{"formula": "tetragonal MgSc2Y3", "sg": "P4/mmm, no. 123", "xc": "DFT-r2SCAN", "450 nm reflectance [%]": 52, "550 nm reflectance [%]": 50, "633 nm reflectance [%]": 46, "650 nm reflectance [%]": 47}
{"formula": "Fm-3m Fe3Si(111) on C2/c Y2SiO5(10-1)", "xc": "r2SCAN+rVV10 with HSE06 band edges", "remark": "this method failed a lab check: a barrier's change between two metals on one substrate", "n-type Schottky barrier [eV]": 2.30, "p-type Schottky barrier [eV]": 4.26}
{"formula": "monoclinic BiSBr", "sg": "P2_1/m, no. 11", "case": "under biaxial strain of -1.6% in the (100) plane", "xc": "DFT (LDA)", "calculated band gap Eg [eV]": 1.3, "expt.": "unstrained BiSBr (Pnma): band gap 1.95 eV (experimental value quoted from Springer Materials)"}
{"formula": "Mn2O(PO4)", "sg": "C2/c", "xc": "r2SCAN+U", "average Mn Bader charge [e]": 1.73, "average P Bader charge [e]": 3.88, "average O Bader charge [e]": -1.47}
{"formula": "monoclinic Au3Cu4Pd2", "sg": "C2/m, no. 12", "xc": "DFT-r2SCAN", "Pd 4d orbital occupancy per atom": 9.5, "EF-referenced center of mass of the occupied Pd 4d partial DOS [eV]": -2.62, "Cu 3d orbital occupancy per atom": 9.8, "EF-referenced center of mass of the occupied Cu 3d partial DOS [eV]": -2.38, "Au 5d orbital occupancy per atom": 9.7, "EF-referenced center of mass of the occupied Au 5d partial DOS [eV]": -4.70}
{"formula": "trigonal Cu2Mg2Sr3P4", "sg": "P-3m1, no. 164", "xc": "DFT-r2SCAN", "me* [mₑ]": 0.72}
{"formula": "monoclinic (H3O)Cl·H2O", "sg": "P2_1/c, no. 14", "xc": "r2SCAN+rVV10 shifted to the HSE06 gap", "RI (long-wavelength limit)": 1.56, "ion-clamped dielectric constant": 2.45, "n(589 nm)": 1.58, "birefringence in the long-wavelength limit": 0.029, "birefringence at 589 nm": 0.030, "V-number": 61}
{"formula": "monoclinic Ce2Br3Cl2", "sg": "C2/m, no. 12", "xc": "r2SCAN+U", "distance to the convex hull [meV/atom]": 8, "volumetric mass density [g/cm³]": 4.58}
{"formula": "monoclinic Sn5Ge6C", "sg": "Pm, no. 6", "xc": "PET-OMAD-S (machine-learned potential)", "enthalpy of formation [eV per atom]": 0.3}
{"formula": "I-42d ZnGeP2(101) on I-42d CuGaSe2(101), fit 2", "xc": "r2SCAN+rVV10 with dielectric-dependent hybrid r2SCAN band edges", "remark": "this method missed its lab check", "conduction band step from CuGaSe2 to ZnGeP2 [eV]": 0.60}
{"formula": "tetragonal WCu2Se4", "sg": "P-42m, no. 111", "xc": "r2SCAN+rVV10", "distance to the convex hull [meV/atom]": 14, "E_coh per atom [eV per atom]": 4.28, "volumetric mass density [g/cm³]": 6.22, "SOC-corrected formation energy [eV per atom]": -0.350}
{"formula": "beta-Si3N4", "case": "Ge incorporated on the Si sublattice paired with Ge incorporated on the Si sublattice (Ge_Si–Ge_Si)", "xc": "DFT-HSE06", "remark": "Ge_Si–Ge_Si(-4) has rearranged away from the named sites; Ge_Si–Ge_Si(-4) may not be converged; some electrons of Ge_Si–Ge_Si(-4) may be the host's own; shallow levels aren't counted", "min. stable charge state [e]": -4}